Calculated properties

Rb₄CdNp₃O₁₂ (space group Im3̄m) / r²SCAN shifted to the HSE06 gap / E_onset (direct absorption, α = 10/μm): 4.25 eV / α_dir(589 nm): 0.00 per μm / ideal solar cell efficiency η (thickness L = 0.5 μm, direct absorption): 0.0 %
HfMnSb2 (space group P-3m1) / r2SCAN meta-GGA / Drude plasma energy ħΩ_p: 4.41 eV / root-mean-square Fermi velocity: 6.79 ×10⁵ m/s / ρ_0 × λ: 18.1 ×10⁻¹⁶ Ω m² / min. plasma freq.: 4.32 eV / ħω_p (max): 4.45 eV / best-axis ρλ: 17.6 ×10⁻¹⁶ Ω m²
ZrSe2 (space group P-3m1), Br on Se's site / a hydrogen-like model (on r²SCAN+rVV10's band mass) (remark: a hydrogen-like estimate) / E_C − E_D (HSE06): 0.01 eV / distance of the deepest charge transition level from the closer band edge, calculated with HSE06: 0.01 eV
La₃Pd₄Zn₄ (space group Immm), neutral vacancy on the Pd sublattice (V(Pd)), site 4i at 0 0 0.22, Pd-rich / r2SCAN meta-GGA / unrelaxed defect formation energy: 1.86 eV / change in net magnetic moment: 0.0 μB
GaS (gallium(II) sulfide) (space group Pnnm) / HSE06 hybrid DFT / computed direct gap E_g^dir: 2.92 eV / computed E_gap with SO coupling: 2.64 eV; vs measured: GaS (P63/mmc): band gap 2.5 eV; GaS (phase not stated): smallest direct gap 3.05 eV (single crystal, 77 K)
(100) A-site-ordered perovskite YCu₃Fe₄O₁₂ surface, terminated by a half layer of Fe, with 2 O beneath / r²SCAN+U / filled surface-state level above E_v: 0.50 eV / mean tensile surface stress (τ_11 + τ_22)/2: 0.1 N/m
Bi₂Se₃ monolayer on a NiAl(110) electrode / r²SCAN+rVV10 (remark: the sheet didn't stay whole) / unrelaxed separation energy per unit area: 1.722 J m⁻² / interfacial spacing: 2.124 Å / work function Φ of the contact: 4.909 eV / shift of the vacuum level caused by the 2D overlayer: -0.138 eV
HfO₂ (hafnium oxide) (space group P2₁2₁2) / HSE06 hybrid DFT / computed E_g: 5.8 eV; vs measured: HfO2 (phase not stated): band gap 6.0 eV
ordered CuIn₀.₅Ga₀.₅TeSe (space group C2), CB electrons / r²SCAN+SOC (remark: The undoped crystal's own electrons and holes change the coefficient by 10 μV/K or more up to 10¹⁸ per cm³ at 600 K and up to 10¹⁹ at 900 K, and the second set's often at heavier doping and lower temperature too. Those values hang on the gap, and on giving electrons and holes the same relaxation time. r2SCAN usually makes a gap too narrow. HSE06 gives these bands a gap of 0.84 eV) / Seebeck coefficient (1e+18 cm⁻³ doping, 600 K): -210 μV/K / Seebeck coefficient (1e+19 cm⁻³ doping, 600 K): -111 μV/K / Seebeck coefficient (1e+20 cm⁻³ doping, 600 K): -84 μV/K
ordered Hf₀.₆Zr₀.₄S₁.₆Te₀.₄ (space group P3̄m1), neutral Zr-on-Hf antisite defect (Zr(Hf)) (site 2 of 2), 45-atom cell / HSE06+D3(BJ) / average DOS within approximately ±0.4 eV of the Fermi level: 0.185 states/eV per atom
C₁₂H₁₇NO₄S (space group P2₁) / r²SCAN+rVV10 / C46: 0.1 GPa
V3Sb(PO4)6 (space group P1) / r2SCAN meta-GGA / cell volume per atom: 13 Å^3/atom
ZnIn₂GeO₆ (space group R3), -2.4% uniaxial strain along [0001] / MACE-MPA-0+D3(BJ) (machine-learned potential) / cell volume per atom: 11 Å^3/atom
Co2AsP (space group P21/m) / r²SCAN+SOC / magnetic polarization J (spin only): 0.15 T
Hf₃Ru₄Sb (space group R3̄m) / r2SCAN meta-GGA / magnetic moment per atom: 0.1 μB per atom
Al₂ScPd₃ (space group P4/mmm) / DFT (PBEsol) / room-temperature resistivity: 14 μΩ-cm
Pd₆SnBi₂ (space group I4mm) / r2SCAN meta-GGA / unscreened free-electron (Drude) plasma energy: 3.49 eV / smallest eigenvalue of the unscreened plasma frequency tensor: 2.75 eV / plasmonic quality factor −ε_1/ε_2 at 633 nm: 0.52 / solar absorptivity of the opaque material: 33 % / daylight transmission at 10 nm thickness: 23 % / spectral width of the indefinite-permittivity range: 0.00 eV
Th4OsRhTe2 (space group P2/m) / r²SCAN+rVV10 / Im ε_inter at ħω = 0.5 eV: 25 / Im ε_inter at ħω = 0.75 eV: 21 / Im ε_inter at ħω = 1 eV: 19 / Im ε_inter at ħω = 1.25 eV: 15 / Im ε_inter at ħω = 1.5 eV: 15 / Im ε_inter at ħω = 2 eV: 14
Fe₆Ge₅ (space group C2/m), neutral vacancy on the Ge sublattice (V(Ge)), site 4i at 0.15 0 0.11, Ge-rich / r2SCAN meta-GGA (remark: ends as Fe on Ge's site beside a vacancy of Fe) / formation enthalpy: 0.5 eV
Cr₅Ge₃ (space group I4/mcm), at 300 K / r2SCAN meta-GGA / 50% thermal conductivity accumulation frequency: 73 cm-1 / 90% thermal conductivity accumulation frequency: 189 cm-1
marcasite-type OsAs₂ / HSE06 hybrid DFT / a: 5.404 Å / unit-cell parameter b: 6.190 Å / c-axis length: 3.009 Å; vs measured: a = 5.406, b = 6.175, c = 2.994 Å (298 K, diffraction, on the paper's own axes)
Mg₃IrAg₂ (space group Cmmm) / r2SCAN meta-GGA / Im ε_inter at ħω = 0.5 eV: 117 / Im ε_inter at ħω = 0.75 eV: 55 / Im ε_inter at ħω = 1 eV: 36 / Im ε_inter at ħω = 1.25 eV: 25 / Im ε_inter at ħω = 1.5 eV: 16 / Im ε_inter at ħω = 2 eV: 11
TiTa4N5 (space group R-3m), (01-18) surface / r2SCAN meta-GGA / WF: 3.4 eV
Ga₂Al₂BP₅ (space group R3m), on the lattice of Ga2Al2BAs5 / MS0 / computed E_g^dir: 1.340 eV
ordered LiTa₀.₁₂₅Nb₀.₈₇₅O₃ (space group R3), W on the Nb site (W(Nb)), site 9b at 0.17 0.83 0.11 / r²SCAN with HSE06 band edges (remark: further charges may be stable) / number of unpaired electrons in the +1 charge state: 0.00 / number of unpaired electrons in the 0 charge state: 1 / number of unpaired electrons in the -1 charge state: 0.00
K₃GeO₃(NH₂) (space group P1̄) / r2SCAN meta-GGA / frequency of the highest phonon mode: 3365 cm-1 / zone-center wavenumber ν_LO of the highest longitudinal mode: 3365 cm-1 / phonon band center: 572 cm-1 / Debye temperature Θ_D based on the mean phonon frequency ⟨ω⟩: 1096 K / widest phononic band gap: 1594 cm-1 / energy of zero-point lattice vibrations: 106.3 meV per atom
HgI2 (space group Cmc21), at 1 GPa / HSE06+D3 / maximum distance from I to its first-shell neighbors: 2.646 Å / volumetric strain: -12.08 %
Ca4Ag3Ga (space group P4/mmm) / r2SCAN meta-GGA / nearest-neighbour Ca–Ga distance: 3.16 Å / nearest-neighbour Ca–Ag distance: 3.18 Å
Rh6ZnP4 (space group P-6m2) / r2SCAN meta-GGA / reflectivity (450 nm): 48 % / reflectivity (550 nm): 46 % / reflectivity (633 nm): 46 % / reflectivity (650 nm): 46 %
YbMnGe (space group Pnma) / r2SCAN meta-GGA / bulk modulus B: 66 GPa
BiFe₂ScO₆ (space group R3), at 300 K / r²SCAN+U / median free path ℓ of the phonons that carry heat: 60 nm / median speed of heat-carrying phonons: 3.0 km/s / median relaxation time τ of the heat carriers: 21 ps
BaAuAmSe₃ (space group Cmcm) / HSE06 hybrid DFT / computed direct gap E_g^dir: 0.91 eV